Simulation summary

Formula & Space group & System & measured & Theory & Volume [Å³ per atom] \\
\hline
stannite-type CZGS & - & - & - & HSE06+D3 & 18 \\
Cd3Be5S4Se4 & P3m1 & at 12 GPa & - & r²SCAN+D4 & 17 \\
rhombohedral yttrium oxychloride & - & - & YOCl (P4/nmm): volume = 16.75 Å³/atom (diffraction) & PET-OMAD-S+D3(BJ) (machine-learned potential) & 18 \\
Ba1 Li1 Sb1 & P6$_3$/mmc, hexagonal & - & volume = 31.22 Å³/atom (293 K, diffraction) & DFT-PBEsol & 31 \\
Hf2 Mg1 N1 Sc1 & P4/mmm, tetragonal & - & - & DFT-PBEsol & 17 \\
Pb2SSe & I41/amd & at 1 GPa & - & DFT-PBEsol & 27 \\
Ac1 La1 O2 Se1 & I4mm, tetragonal & - & - & DFT-r2SCAN & 22 \\
As1 Ra1 & P$\bar{6}$2m, hexagonal & - & - & r²SCAN+rVV10 & 39 \\
Au3 Pd7 & C2/m, monoclinic & - & - & DFT-r2SCAN & 16 \\
Li1 S1 Sb1 & P2$_1$/m, monoclinic & - & - & DFT-r2SCAN & 23 \\
scandium monoxide & P6$_3$/mmc, hexagonal & - & - & DFT-PBEsol & 11 \\
NiAs-type magnesium telluride & P6$_3$/mmc, hexagonal & - & MgTe (P63mc): volume = 33.00 Å³/atom (diffraction) & DFT-PBEsol & 26 \\